YB2C2 (P4/mbm); HSE06 + spin-orbit coupling; undoped Seebeck coefficient (a, 300 K): -1 μV/K; undoped Seebeck coefficient (a, 600 K): -3 μV/K; undoped Seebeck coefficient (a, 900 K): -5 μV/K; undoped Seebeck coefficient (c, 300 K): -10 μV/K; undoped Seebeck coefficient (c, 600 K): -20 μV/K; undoped Seebeck coefficient (c, 900 K): -27 μV/K
Cu3V2O8 (P-1); HSE06; volume: 12.7 Å³ per atom; vs experiment: volume 11.98 Å³/atom (diffraction)
Y2Pd3CuAl4 (P-4m2, tetragonal); r²SCAN; formation energy: -0.78 eV per atom
C11H10Cl2CuIN2S2 (P-1, triclinic), (100) slab, Cl termination above H, from the bulk band edges; HSE06; surface ionization energy: 5.56 eV
MgF2(100) grown on InPS4(100), fit 2; r2SCAN+rVV10; work of separation: 0.299 J/m²; shortest distance across: 2.26 Å; interface dipole: 0.297 eV
Sc2InYN4 (C2/m, monoclinic); PET-OMAD-S+D3(BJ) (machine-learned potential); lowest optical phonon at the zone centre (negative if imaginary): 127.4 cm⁻¹; mean lattice thermal conductivity at 300 K: 10.28 W/(m K); mean lattice thermal conductivity at 300 K with a single isotope of each element: 10.28 W/(m K)
TiNiC (P-62m, hexagonal); r²SCAN; interband ε2 (3 eV): 21; interband ε2 (5 eV): 10
La6Ge2SeS3 (C2/m); r2SCAN+rVV10; interband ε2 (0.5 eV): 7.9; interband ε2 (0.75 eV): 4.5; interband ε2 (1 eV): 5.9; interband ε2 (1.25 eV): 9.1; interband ε2 (1.5 eV): 9.0; interband ε2 (2 eV): 7.1
Ca3ZnO4 (Pmn21); HSE06; calculated least direct gap: 4.18 eV; calculated band gap with spin-orbit coupling: 3.98 eV
C22H30MgO10 (P-1, triclinic); r2SCAN+rVV10 shifted to the HSE06 gap; onset of direct absorption at 1 per μm: 4.52 eV; calculated onset above band gap: 0.05 eV; onset of direct absorption at 10 per μm: 4.62 eV; direct absorption at 589 nm: 0.00 per μm; efficiency of an ideal solar cell 0.5 μm thick by direct absorption: 0.0 %
CaLaPd2Sb2 (P-3m1, trigonal); PET-OMat-S (machine-learned potential); lowest optical phonon at the zone centre (negative if imaginary): 39.18 cm⁻¹
Ti5Nb2Mo5 (C2/m, monoclinic); r²SCAN (remark: metallic, and in good metals electrons carry most of the heat); bulk over shear modulus: 3.38; longitudinal sound speed: 5.72 km/s; transverse sound speed: 2.64 km/s; mean sound speed: 2.97 km/s; Debye temperature: 349 K; minimum lattice thermal conductivity: 0.95 W/(m K)